monoclinic CaFeO2Cl (space group C2/m, #12) by DFT-r2SCAN => atomic volume 16 A^3/atom; vs expt.: volume 16.21 Å³/atom (diffraction)
tetragonal BS (boron monosulfide) (space group I4/m, #87) by r2SCAN+rVV10 => atomic volume 13 A^3/atom
TiRe (space group Pm-3m) by DFT-PBEsol => atomic volume 15 A^3/atom; vs expt.: volume 15.16 Å³/atom (diffraction)
hexagonal MoP (molybdenum phosphide) (space group P-6m2, #187) by PW91 => atomic volume 15 A^3/atom; vs expt.: volume 14.35 Å³/atom (diffraction)
rhombohedral InAsF6 (space group R-3, #148) by r2SCAN+rVV10 => atomic volume 14 A^3/atom
K2HfAs6O12 (space group P21/c) by DFT-r2SCAN => atomic volume 19 A^3/atom
CuPt-type InAlP2 by DFT-PBEsol => atomic volume 23 A^3/atom
monoclinic LiLuO2 (space group P21/m, #11) by DFT-HSE06 => atomic volume 11 A^3/atom
KF (space group Fm-3m), at 5 GPa by rSCAN => atomic volume 17 A^3/atom; vs expt.: KF (Fm-3m) at ambient pressure: volume 19.11 Å³/atom (diffraction)
hexagonal La2In2Bi (space group P63/mmc, #194) by r2SCAN+rVV10 => atomic volume 33 A^3/atom
tetragonal Na2Mn2MoN4 (space group I-42m, #121) by DFT-r2SCAN => atomic volume 16 A^3/atom
tetragonal MgPo6Te2 (space group P4/nmm, #129) by DFT-r2SCAN => atomic volume 37 A^3/atom